Formula  Symmetry  System  Functional  Result  experiment
NiYO3  #167  -  r²SCAN+U  density 6.19 g/cm³  -
Heusler MnCo2Si  Fm-3m  +1.5% biaxial strain in the (110) plane  r2SCAN meta-GGA  volume 11.1 Å³/atom  unstrained MnCo2Si (Fm-3m): volume = 11.09 Å³/atom (diffraction)
VTlRb2Se4  #121  -  r²SCAN+rVV10  volume 31.6 Å³/atom  -
Ag6SiF12  #148  (10-11) slab, F-terminated, with Ag, F and Ag beneath  r2SCAN meta-GGA  surface energy 0.34 J/m2  -
Mg2GeS4  Pnma  (201) surface, ending in S (out of 3 S) over half a plane of Mg, MgS, 2 S (out of 3 S) and Ge, from the bulk band edges  HSE06 hybrid DFT  surface ionization energy 6.92 eV  -
C15 ZrCo2  Fd-3m  (110) surface, ending in half a plane of Co over ZrCo  r2SCAN meta-GGA  outer atoms move out from slab middle (Co) -0.21 Å  -
NiSb2  Pa-3  (001) surface, 9.3 Å film  r²SCAN+rVV10  work function 4.36 eV  -
AlNi2Y2  #15  -  r2SCAN meta-GGA  field gradient Vzz (Y) 5.60 ×10²¹ V/m²; field gradient's asymmetry (Y) 0.49; field gradient Vzz (Ni) 4.13 ×10²¹ V/m²; field gradient's asymmetry (Ni) 0.25; quadrupole coupling size (Ni) 16.2 MHz; highest NQR line (Ni) 8.18 MHz  -
Na3TeO3F3  #146  -  MACE-MPA-0+D3(BJ) (machine-learned potential)  volume 13.7 Å³/atom  -
Zr2CuSi4  Cmcm  (010) surface, ending in Si over Zr  r2SCAN meta-GGA  surface energy 1.80 J/m2  -
Ag3F4  P63/m  -  HSE06 hybrid DFT  calculated band gap 0.00 eV  -
Ac2PrRb3Se6  #12  -  r²SCAN+rVV10  electrons per atom (filled shells, Rb 4p) 6.0; band centre from the valence band top (filled shells, Rb 4p) -10.03 eV; electrons per atom (filled shells, Pr 5d) 1.7; electrons per atom (filled shells, Ac 6d) 1.8; electrons per atom (filled shells, Ac 5f) 0.5; band centre from the valence band top (filled shells, Ac 5f) -1.87 eV  -
TaZrSi2As2  #99  -  r2SCAN meta-GGA  interband ε2 (3 eV) 25; interband ε2 (5 eV) 17  -
Ga6Te4SeS  #8  sheet, number of layers: 1  HSE12  calculated smallest direct gap 2.599 eV; hole mass (harmonic mean over directions) 0.502 m_e  -
AlPt5Li2  #55  -  r2SCAN meta-GGA  shear modulus 75 GPa; Young's modulus 197 GPa  -
BiAgMgAcAs  #156  -  r²SCAN+rVV10  calculated band gap 0.70 eV  -